First-principles data

HSE06+D3 run on W3S2Se4 (P3m1, trigonal), [11-20] axis strained uniaxially by +1% finished: a-axis length = 3.227 Å, c = 19.96 Å, theoretical density = 8.547 g/cc, mean nearest-neighbour (NN) spacing = 2.471 Å, shortest W–neighbor distance in the first coordination shell = 2.406 Å, largest W–ligand distance in the first coordination shell = 2.512 Å
HSE06 run on La2CdZnP2O2 (P-4m2, tetragonal) finished: CBM effective mass = 0.27 mₑ
r2SCAN run on InTa4Se4S4 (F-43m, cubic) finished: bulk modulus of elasticity = 72.9 GPa
r2SCAN run on β-Cs2I4O11 finished: ΔE(VB1–VB2) = 0.02 eV
HSE06 run on Sn2Si6C7Ge (Cm, monoclinic) finished: near-Fermi-level density of states (DOS, window half-width ≈ 0.4 eV) = 0.037 states/eV per atom
r2SCAN run on Y2InC (R-3m, rhombohedral) finished: ρ(300 K) = 58.1 uOhm cm
PBEsol run on TiTaCr4 (F-43m) finished: E_f = -0.14 eV/atom
optB88-vdW run on Ru3Te8 (R-3, rhombohedral), neutral Te vacancy (4-fold site), Ru-rich environment, 33 atoms per supercell (remark: doubtful: it includes the strain energy of another functional's geometry) finished: ΔEf = 3.04 eV
r2SCAN run on monoclinic HfO2 (P21/c), La on Hf's site next to Sr on Hf's site (remark: the host may rearrange around La_Hf–Sr_Hf(-1)) finished: (-1/-3) level relative to the valence band maximum = 0.82 eV
r2SCAN run on ScCuAg (P4/mmm, tetragonal) finished: g(EF) = 0.35 per eV per atom
r²SCAN+SOC run on AgCu2GaS4 (Pmn21) (remark: doubtful: it includes the strain energy of another functional's geometry) finished: E_f = -0.43 eV/atom
PBEsol run on NaMnAsO4 (I-4, tetragonal), 120-degree spiral spin configuration finished: magnetization M = 0.00 Bohr magnetons per atom
r²SCAN with HSE06 band edges run on Ag2InAlO4 (P-3m1), Ho on Ag's site (remark: further charges may be stable) finished: unpaired electron count excluding 4f shells at charge +2 = 0.00, unpaired electron count excluding 4f shells at charge +1 = 1
r2SCAN run on Pd7SnP2Te2 (I4/mmm, tetragonal) finished: ε1 at 633 nm = -14, imaginary part of the dielectric constant at a wavelength of 633 nm = 25
r2SCAN run on Pm2(CN2)S2 (C2/m, monoclinic) finished: electric field gradient Vzz at C = -4.43 ×10²¹ V/m², C quadrupolar asymmetry parameter ηQ = 0.01, electric field gradient Vzz at N = 1.17 ×10²¹ V/m², N quadrupolar asymmetry parameter ηQ = 0.13, unsigned quadrupole coupling constant (QCC) of N = 0.580 MHz, maximum nitrogen nuclear quadrupole resonance (NQR) frequency = 0.453 MHz
r2SCAN run on TiNbVAl (F-43m, cubic) finished: G = 67 GPa, Young modulus = 172 GPa
r2SCAN run on RaB12H12 (P31c, trigonal) finished: volume = 11.5 A^3/atom
r2SCAN run on CrRhPt (C2/m, monoclinic) finished: electric field gradient Vzz at Cr = -0.90 ×10²¹ V/m², Cr quadrupolar asymmetry parameter ηQ = 0.36, unsigned quadrupole coupling constant (QCC) of Cr = 3.28 MHz, maximum chromium nuclear quadrupole resonance (NQR) frequency = 1.68 MHz, electric field gradient Vzz at Rh = 3.02 ×10²¹ V/m², Rh quadrupolar asymmetry parameter ηQ = 0.48
r²SCAN+rVV10 with HSE06 band edges run on AgAuCl4 (C2/c), Sr on Ag's site, in equilibrium with the phases into which the crystal would decompose (remark: further charges may be stable) finished: E_f(q = +1, EF = E_VBM) = -0.25 eV
r²SCAN+rVV10 run on Rb2AgNp3S8 (P1, triclinic) finished: me* (20° from a*) = 1.8 mₑ, electron effective mass me* (18° off the b-axis) = 7.5 mₑ
r2SCAN run on HfZrRuRh (F-43m, cubic) finished: spectral reflectance R(λ) at 450 nm = 39 %, spectral reflectance R(λ) at 550 nm = 41 %, spectral reflectance R(λ) at 633 nm = 48 %, spectral reflectance R(λ) at 650 nm = 49 %
r2SCAN run on Fe3Co4Si (I41/amd, tetragonal) finished: magnetization M = 1.95 Bohr magnetons per atom
r2SCAN run on ZrGa3Al2 (Cmmm, orthorhombic) finished: plasma frequency = 5.46 eV, rms band velocity at the Fermi level = 6.97 ×10⁵ m/s, ρλ = 12.5 ×10⁻¹⁶ Ω m², minimum plasma energy ħω_p = 4.92 eV, ħω_p (max) = 5.99 eV, best-axis ρλ = 9.75 ×10⁻¹⁶ Ω m²
HSE06+D3 run on C2H12N12O4 (C2/c, monoclinic), 1 GPa finished: volume = 8.7 A^3/atom [experiment: C2H12N12O4 (C2/c) at ambient pressure: volume = 9.21 Å³/atom (173 K, diffraction)]
r²SCAN+rVV10 run on Cs2YUSe4 (P2/m, monoclinic) finished: Cs 5p orbital occupancy per atom = 6.0, VBM-referenced center of mass of the occupied Cs 5p partial DOS = -10.21 eV, Y 4d orbital occupancy per atom = 1.7, U 6d orbital occupancy per atom = 2.0, U 5f orbital occupancy per atom = 3.2, VBM-referenced center of mass of the occupied U 5f partial DOS = -0.37 eV
r2SCAN run on CuIrS2 (C2/m) finished: volume = 16.7 A^3/atom
r²SCAN+U run on Ba2Co(AsO4)2 (P-1) finished: unsigned quadrupole coupling constant (QCC) of Co = 98.9 MHz, maximum cobalt nuclear quadrupole resonance (NQR) frequency = 20.4 MHz, electric field gradient Vzz at As = -3.90 ×10²¹ V/m², As quadrupolar asymmetry parameter ηQ = 0.83, unsigned quadrupole coupling constant (QCC) of As = 29.3 MHz, maximum arsenic nuclear quadrupole resonance (NQR) frequency = 16.3 MHz
r²SCAN + spin-orbit coupling run on shirokshinite (KNaMg2Si4O10F2), hole transport (remark: The holes are so heavy that they may hop rather than move in bands, which the calculation assumes) finished: Seebeck coefficient (1e+18 cm⁻³ doping, 300 K) = 740 μV K⁻¹, Seebeck coefficient (1e+19 cm⁻³ doping, 300 K) = 542 μV K⁻¹, Seebeck coefficient (1e+20 cm⁻³ doping, 300 K) = 344 μV K⁻¹, Seebeck coefficient (1e+21 cm⁻³ doping, 300 K) = 148 μV K⁻¹
r²SCAN+rVV10 run on SnMo2O5 (Pmmm, orthorhombic) finished: E_f = -1.69 eV/atom
r²SCAN+rVV10 run on Sr4AsI5 (C2/m, monoclinic) finished: electron mass parallel to the b-axis = 0.43 mₑ, electron mass 11° off the c-axis = 0.53 mₑ, me* (11° from a*) = 0.72 mₑ
HSE06 run on NbI2Br2 (Immm, orthorhombic) finished: calculated smallest direct band-gap energy Eg,dir = 1.74 eV, calculated band gap with SOC = 1.65 eV, calculated SOC-corrected minimum direct gap = 1.65 eV
r2SCAN run on Ba2NiGe3 (Fmmm, orthorhombic) finished: volume = 26.3 A^3/atom